r²SCAN gives Au6 Mn1 Pt1 in #12 a Mn 3d PDOS at EF (states/eV/Mn atom) of 0.27, a Pt 5d PDOS at EF (states/eV/Pt atom) of 0.39 and an Au 5d PDOS at EF (states/eV/Au atom) of 0.096.

HSE06 gives Cl1 Pr1 Te1 in #129 an intrinsic thermopower at 600 K of -39 uV/K and an intrinsic thermopower at 900 K of -70 uV/K.

HSE06 with spin–orbit coupling gives Au2 Ba1 Ge1 S3 Se1 in #1 an intrinsic carrier concentration ni at T = 900 K of 4.7e+15 cm^-3.

r²SCAN gives Sr4O3F2 in C2/m an optical permittivity ε_opt of 2.80, an ionic dielectric constant ε_ion of 7.04, an index of refraction (n) of 1.67, an optical anisotropy Δn of 0.070, a sub-gap reflectivity R of 0.064 and a high-frequency polarizability α∞ of 15.3 Å³ per formula unit.

GGA-PBEsol predicts that ordered K₁.₅Li₂.₅Bi in #164 has an enthalpy of formation of -0.40 eV/atom.

r²SCAN predicts that AgIr(SO4)2 in C2/m has an EFG tensor eigenvalue Vzz for Ag of -5.34 ×10²¹ V/m², a quadrupole asymmetry parameter for silver of 0.38, an EFG tensor eigenvalue Vzz for S of -3.26 ×10²¹ V/m², a size of the S NMR quadrupolar coupling CQ of 5.47 MHz and a frequency of the uppermost S NQR line of 2.75 MHz.

r2SCAN+U predicts that Ca1 Fe1 O12 P3 Ti1 in #161 has a bulk/shear modulus ratio of 2.25, a longitudinal speed of sound of 8.35 km/s, a S-wave velocity VS of 4.41 km/s, a mean sound velocity vm of 4.93 km/s, a Debye temperature (ΘD) of 628 K and a minimum lattice thermal conductivity of 1.7 W/m-K.

GGA-PBEsol gives Ge1 Mn3 Sn2 in #191 (spin polarisation off) an average DOS within approximately ±0.4 eV of the Fermi level of 1.640 states/eV per atom and an energy relative to the FM-initialized state of 260.4 meV per Mn atom.

HSE06 predicts that Cr1 O8 V1 W2 in #65 has a computed bandgap energy of 0.81 eV.

r²SCAN gives Fe2 Ta3 V1 in #123 a DOS(EF) of 0.58 per eV per atom.

r2SCAN+rVV10 predicts that LiPuBr3 in P21/m has an E above hull of 50 meV atom⁻¹, a cohesive energy per atom of 3.69 eV/atom, a crystal density of 5.60 g/cc and a DFT+SOC formation energy of -1.694 eV/atom.

r²SCAN gives Ir3 Pt1 V2 in #65 a computed bandgap energy of 0.00 eV.

r2SCAN with HSE06 band edges predicts that a nitrogen substitutional on oxygen (N_O) in ordered Mg₀.₅Cd₀.₂₅Zn₀.₂₅O in #121 has a (0/1+) CTL above the VBM of 0.91 eV, a (0/1+) CTL below the CBM of 2.08 eV, a (1-/0) CTL above the VBM of 2.20 eV and a (1-/0) CTL below the CBM of 0.79 eV.

TASK gives B19 TiAu (uniaxial [010] strain of -1.5%) a computed bandgap energy of 0.00 eV.

r2SCAN+rVV10 gives AuF5 in C2/c an average volume per atom of 13.6 Å3/atom. Experiment gives AuF5 (Pnma) a volume of 14.22 Å³/atom (diffraction).

r2SCAN shifted to the HSE06 gap predicts that Ag2 F6 In1 Na1 in #14 has a zero-frequency electronic refractive index of 1.57, an optical permittivity ε_opt of 2.46, a RI at 589 nm of 1.58, a zero-frequency electronic birefringence Δn(0) of 0.004, an optical anisotropy Δn (589 nm) of 0.005 and a V-number of 52.

HSE06 predicts that Ba3 S1 Se2 in #15 has a computed bandgap energy of 2.87 eV.

r2SCAN+U predicts that Fe2 Ni1 O8 P2 in #4 has a mean atomic spin moment of nickel including its induced spin density of 2 μ_B.

r2SCAN+rVV10 gives Br1 La1 Po1 in #62 an EFG tensor eigenvalue Vzz for Br of 7.92 ×10²¹ V/m², a quadrupole asymmetry parameter for bromine of 0.23, a size of the Br NMR quadrupolar coupling CQ of 59.1 MHz and a frequency of the uppermost Br NQR line of 29.8 MHz.

r²SCAN predicts that ScZn5 in C2/m has a Sc 3d electron count per atom (filled states) of 2.5, a DOS-weighted average of E − EF over occupied Sc 3d states of -1.80 eV, a Zn 3d electron count per atom (filled states) of 10 and a DOS-weighted average of E − EF over occupied Zn 3d states of -7.59 eV.

r²SCAN predicts that Ba2 Bi1 Ir1 O6 in #225 has an unscreened plasma energy of the conduction electrons of 0.87 eV, a lowest volume plasmon energy Ep of 0.72 eV, an above-plasmon transparency window width of 1.58 eV, a solar absorptance of an opaque sample of 77 %, a luminous transmittance of a 10 nm thick film of 75 % and a mean imaginary part of the interband dielectric function from 800 to 2500 nm of 0.69.

r2SCAN+rVV10 predicts that TiN(100) [Fm3̄m] on Rh₂S₃(100) [Pbcn] has a shortest interfacial contact distance of 2.50 Å and an interfacial dipole of -2.20 eV.

r2SCAN with spin–orbit coupling gives Fr2 Ge1 O12 Te3 in #166 a r2SCAN-calculated gap including spin-orbit effects of 1.20 eV.

r²SCAN predicts that Ir1 O48 Si15 Zn16 in #1 has a modulus of rigidity of 46 GPa and a Young's modulus of 116 GPa.

r2SCAN+U predicts that Fe1 Ir1 La1 O6 in #149 has a hydrostatic pressure coefficient of the energy gap of -6.5 meV/GPa, a computed dE_g/d ln V of 0.88 eV, a computed volume deformation potential of the minimum direct band gap of 1.55 eV, a slope of ln(magnetic moment) vs. ln(volume) of 0.23 and a modulus of hydrostatic compression of 135 GPa.

r²SCAN predicts that Mg3PdAg2 in P-3m1 has a modulus of rigidity of 32.3 GPa, a Young's modulus of 85.5 GPa, a Poisson ratio (ν) of 0.32, a crystal density of 6.35 g/cc, a modulus of hydrostatic compression of 80.2 GPa and a universal anisotropy of 2.4.

r²SCAN predicts that Cu1 Pt12 Zn3 in #123 has a small-sphere absorption in water over the 400–700 nm range of 15 μm²/μm³ and a small-sphere absorption in water over the 700–1350 nm range of 3.1 μm²/μm³.

r2SCAN+rVV10 gives ordered MgTe₀.₈Se₀.₂ in #156 (T = 300 K) a median mean free path of heat-carrying phonons of 74 nm, a median group velocity of heat-carrying phonons of 1.7 km/s and a median τ of heat-carrying phonons of 41 ps.

r2SCAN with HSE06 band edges predicts that a bromine substitutional on sulfur (Br_S) in strontium disulfide (SrS₂) in #140 (Δμ at the growth limit of lowest defect ΔHf) has an E_form (EF at midgap) of 1.46 eV.

r²SCAN gives hcp palladium an average DOS within approximately ±0.2 eV of the Fermi level of 2.256 states/eV per atom, a G_Hill of 31.42 GPa, a Young's modulus (Voigt–Reuss–Hill average) of 89.18 GPa, an elastic constant C11 of 239.9 GPa, an elastic constant C12 of 193.1 GPa and an elastic constant C13 of 130.5 GPa. In experiments on Pd (Fm-3m), the Young's modulus is 124 GPa (in tension). In experiments on Pd (fcc (A1), Fm-3m), the shear modulus is 43.44 GPa.

r2SCAN+rVV10 gives Ba1 Br5 La1 in #15 an effective mass of holes at 10° to the a-axis of 0.70 mₑ, a hole effective mass at 10° from the c* axis of 1.4 mₑ and a hole effective mass along b of 3.2 mₑ.

G0W0@r2SCAN gives rock-salt hafnium monocarbide a band narrowing at EF from r2SCAN to G0W0 of -4 %, a r2SCAN+G0W0 occupied QP bandwidth of 6.30 eV and a Fermi-level renormalisation factor Z from single-shot GW on r²SCAN of 0.739.